DFT results

- rhombohedral Al4C3, -0.8% biaxial strain in the (0001) plane: PET-OMat-S (machine-learned potential) strain energy 1.987 meV atom⁻¹, average in-plane stress (tensile positive) -3.488 GPa
- CuCoF6 (C2/c, monoclinic): r2SCAN+U calculated density 4.46 g/cm³
- Mg3P2 (P-3m1): DFT-PBEsol Debye temperature from elastic wave velocities 446.4 K
- Ca2Zr3O8 (R-3m, rhombohedral): DFT (r2SCAN) net spin moment 0.00 Bohr magnetons per atom
- YRu2B2 (Fddd, orthorhombic): DFT (r2SCAN) average volume per atom 14.3 Å3/atom
- L10 PtCd: DFT (r2SCAN) ΔE_f -0.38 eV per atom
- ω-Ti, at 6 GPa: DFT-PBEsol average volume per atom 15.6 Å3/atom; vs lab value: Ti (P63/mmc) at ambient pressure: volume 17.64 Å³/atom (diffraction)
- LiSi2BO6 (P1, triclinic): DFT (r2SCAN) calculated density 2.67 g/cm³, formation energy with respect to competing phases 30 meV atom⁻¹, E_coh 6.23 eV per atom
- Zr2Se3S (R-3m, rhombohedral): DFT (r2SCAN) computed energy band gap 0.37 eV
- GeSi3O8 (C2, monoclinic), Al substituting for Si (site 1 of 2), 1 in 6: DFT (r2SCAN) total magnetic moment per cell 1 μB, largest local magnetic moment (spin contribution) 0.167 μB
- ScNbCo2Bi2 (I-42d, tetragonal): r2SCAN+rVV10 calculated density 9.96 g/cm³, formation energy with respect to competing phases 37 meV atom⁻¹, E_coh 4.63 eV per atom
- Sc4SeN3 (Pm-3m, cubic): DFT-PBE D(E) averaged from about 0.4 eV below to about 0.4 eV above E_F 0.166 states/eV per atom, Hill shear modulus 108.8 GPa, aggregate Young's modulus Y (VRH) 262.4 GPa, Poisson's ratio ν_H in the Hill approximation 0.206, longitudinal wave speed c_L in a polycrystal 8.078 km s⁻¹, aggregate shear-wave velocity V_S 4.913 km s⁻¹
- Bi2Te3, 2D sheet, two layers, parallel, Te over Te: PBE+D3(BJ) interlayer binding energy of the bilayer 0.230 J m-2
- BaNbO2N (Pmc21, orthorhombic): DFT (r2SCAN) ΔE_f -2.55 eV per atom
- 2H-NbS2: r2SCAN+rVV10 maximum on-site magnetic moment 0.42 μB, saturation magnetization 0.00 T, magnetic energy difference ΔE = E_other − E_FM (lowest-energy other order) -6 meV per magnetic atom
- Nb2BAs (P63/mmc, hexagonal): PET-OMAD-S (machine-learned potential) bulk modulus K 181 GPa
- wurtzite SiGe (P63mc), +1.2% biaxial strain in the (0001) plane: GFN1-xTB (tight binding) average volume per atom 23.6 Å3/atom
- Ca2NCl (R-3m, rhombohedral): hybrid DFT (HSE06) computed energy band gap 3.50 eV
- TiS (P63/mmc): DFT (r2SCAN) plasma energy ħω_p (r2SCAN) 3.37 eV, r2SCAN square-wire resistivity ρ (w = 8 nm, T = 300 K) 60.2 uOhm cm, phonon-limited resistivity at 77 K from the Ziman formula (r2SCAN) 5.52 uOhm cm, temperature coefficient of resistivity (TCR) due to electron-phonon scattering at 300 K, calculated with r2SCAN 0.39 % per K, Drude relaxation time at 300 K (r2SCAN) 8.5 fs, ρ_max/ρ_min over crystal directions in r2SCAN 1.19
- Sr2Mg11Cd6 (R-3m): DFT (r2SCAN) calculated density 4.02 g/cm³, formation energy with respect to competing phases 15 meV atom⁻¹, E_coh 1.67 eV per atom, density of states at the Fermi level 0.44 per eV per atom
- GdPd7B2 (C222, orthorhombic): DFT (r2SCAN) calculated density 10.35 g/cm³, formation energy with respect to competing phases 106 meV atom⁻¹, E_coh 4.91 eV per atom, density of states at the Fermi level 0.32 per eV per atom
- Na2SnCl4 (Cmmm, orthorhombic): r2SCAN+rVV10 net spin moment 0.00 Bohr magnetons per atom
- NiAs-type AuSn: DFT-PBEsol ρ_0λ within the basal plane 10.38 10⁻¹⁶ Ω m², ρλ along the c-axis 12.24 10⁻¹⁶ Ω m²
- NiSbSe (P213, cubic): r2SCAN, for the best-conducting or the mean polarisation E_pl of the lowest plasmon mode (best-conducting or average polarization) 19.34 eV